Calculated properties

Q: What does GW (G₀W₀@PBE) give for tetragonal PTO [P4mm, No. 99] (under biaxial strain of +2.4% in the (001) plane)?
A: The calculated band gap is 3.35 eV.

Task: estimate the r²SCAN result for AlTlNa₂S₄ [I4̄, No. 82].
Answer: mean electron mass 0.48 electron masses

Q: What does r²SCAN+rVV10 give for InYTeSe [R3m, No. 160]?
A: The energy of formation is -1.31 eV per atom.

Q: What does r²SCAN give for OsWB₄ [Pmmn, No. 59]?
A: The density is 12.55 g/cm³, the cohesive energy is 7.16 eV/atom and the states at Fermi level is 0.17 per eV per atom.

Task: estimate the PBEsol with the coupling to phonons result for PdSbAs [P213].
Answer: Sommerfeld coefficient γ 2.63 mJ/(mol K²)

Q: What does vdW-DF-cx give for cubic calcium zirconate [Pm3̄m, No. 221]?
A: The energy of formation is -3.26 eV per atom.
When CaZrO3 (Pnma) is measured, the formation enthalpy is -1776 kJ/mol (powder, 298.15 K, hydrofluoric acid solution calorimetry).

Q: What does r²SCAN give for CsGaMo2O8 [P-3]?
A: The shear modulus is 17.8 GPa and the Young's modulus is 39 GPa.

Q: What does HSE06 give for zinc-blende ZnTe ((001)-plane biaxial strain: +1.5%, cell clamped out of plane)?
A: The calculated band gap is 1.79 eV.
When unstrained ZnTe (F-43m) is measured, the band gap is 2.26 eV.

Task: estimate the r²SCAN+rVV10 result for Hg₃K₂Se₄ [Ibam, No. 72].
Answer: density-of-states mass of the electrons 0.22 mₑ, electron mass in the lightest direction 0.15 mₑ, electron mass in the heaviest direction 0.33 mₑ, electrons' distance to the next band at their edge 0.86 eV, density-of-states mass of the holes 4.58 mₑ and hole mass in the lightest direction 1.25 mₑ

Q: What does PBEsol give for Zn₂TeS [P4̄m2, No. 115]?
A: The volume is 23.4 Å³ per atom.

Task: estimate the r²SCAN result for Rh₄As₃Te₅ [R3, No. 146].
Answer: energy of formation -0.50 eV per atom

Q: What does r²SCAN give for NaZnSb (sodium zinc antimonide) [P4/nmm, No. 129] (under biaxial strain of +2% in the (001) plane)?
A: The density of states within about 0.2 eV of the Fermi level is 0.086 states/eV per atom, the Drude plasma energy (mean over directions) is 1.570 eV, the Drude plasma energy (in the basal plane) is 1.876 eV, the Drude plasma energy (along c) is 0.595 eV, the resistivity times mean free path, ρλ (mean over directions) is 100.1 10⁻¹⁶ Ω m² and the resistivity times mean free path, ρλ (in the basal plane) is 74.43 10⁻¹⁶ Ω m².

Task: estimate the PBE result for W2MoGeSi5 [Cm] (-3% uniaxial strain along [001]).
Answer: longest distance from Ge to its first shell of neighbours 2.669 Å and mean transverse strain 0.637 %

Q: What does r²SCAN+rVV10 give for BeHfSi [P6₃/mmc, No. 194]?
A: The density is 8.57 g/cm³, the energy above competing phases is -88 meV/atom, the cohesive energy is 5.83 eV/atom and the states at Fermi level is 0.12 per eV per atom.

Q: What does AM05 give for the (100) surface plane of MgO (magnesium oxide) [P4₂/mnm, No. 136] (slab thickness = 11.1 Å)?
A: The calculated band gap is 2.97 eV.
Experimentally, bulk MgO (Fm-3m) has a band gap of 8.0 eV (probably optical gap).

Task: estimate the r²SCAN result for Zr₂SbP [P6₃/mmc, No. 194].
Answer: energy of formation -1.29 eV per atom

Q: What does r²SCAN give for CuPtCoFe₅ [P4/mmm, No. 123] (remark: doubtful: it includes the strain energy of another functional's geometry)?
A: The energy of formation is -0.05 eV per atom.

Task: estimate the r²SCAN result for WSe₂ monolayer with 3 Se removed and 1 Au, 1 F and 2 W added (configuration 686846).
Answer: energy from the start -5.42 eV

Task: estimate the PBE+D3(BJ) result for ZrHfS₃Se [P3m1, No. 156] (under biaxial strain of +1.2% in the (0001) plane).
Answer: lowest optical phonon at the zone centre (negative if imaginary) 27.12 cm⁻¹

Q: What does LDA give for B2 ZnLu [Pm3̄m, No. 221]?
A: The volume is 19.3 Å³ per atom.
Experimentally, it has a volume of 21.27 Å³/atom (diffraction).

Q: What does r²SCAN with spin-orbit coupling, self-consistent give for FeCdBi₂O₆ [R3, No. 146]?
A: The self-consistent anisotropy constant K in r2SCAN is -0.21 MJ/m³ and the self-consistent anisotropy energy per magnetic atom in r2SCAN is -0.176 meV.

Task: estimate the r²SCAN+U+rVV10 result for Rb4Mg2FeCl11 [Amm2].
Answer: density 2.81 g/cm³ and energy above competing phases 43 meV/atom

Q: What does r²SCAN+U give for UYO₄ [I4₁/amd, No. 141]?
A: The calculated band gap is 1.04 eV.

Task: estimate the PBE result for MoW₇ [Pm3̄, No. 200].
Answer: energy of formation 0.10 eV per atom

Task: estimate the r²SCAN result for CoVO(AsO4) [C2/c].
Answer: volume 11.7 Å³ per atom

Task: estimate the DD-r²SCANH with spin-orbit coupling result for SnHfS₃ [Pnma, No. 62].
Answer: calculated band gap 1.89 eV

Task: estimate the r²SCAN result for NaBeN [Cmce].
Answer: net moment 0.00 μB per atom

Task: estimate the HSE06@PBE result for SnSiC₂ [P6₃mc, No. 186] (under biaxial strain of -1.6% in the (0001) plane).
Answer: calculated band gap 1.82 eV

Q: What does HSEsol give for LiNbI2Br4 [C2/m]?
A: The energy of formation is -0.98 eV per atom.

Q: What does r²SCAN give for AlEuSiH [P3m1, No. 156] (remark: the magnetic order is undecided)?
A: The largest atomic moment is 6.62 μB, the magnetisation is 1.16 T, the size of the spin polarisation at Fermi level is 13 % and the lead of parallel spins over the best other order is 1 meV per magnetic atom.

Task: estimate the PBEsol result for a sheet of GaAlPBr (remark: doubtful: the cell and its end members may not have kept one structure).
Answer: energy of mixing from Al2PBr and Ga2PBr as such sheets 16.55 meV/atom

Task: estimate the HSE06 result for V₂AgKO₆ [C2/c, No. 15].
Answer: calculated least direct gap 3.35 eV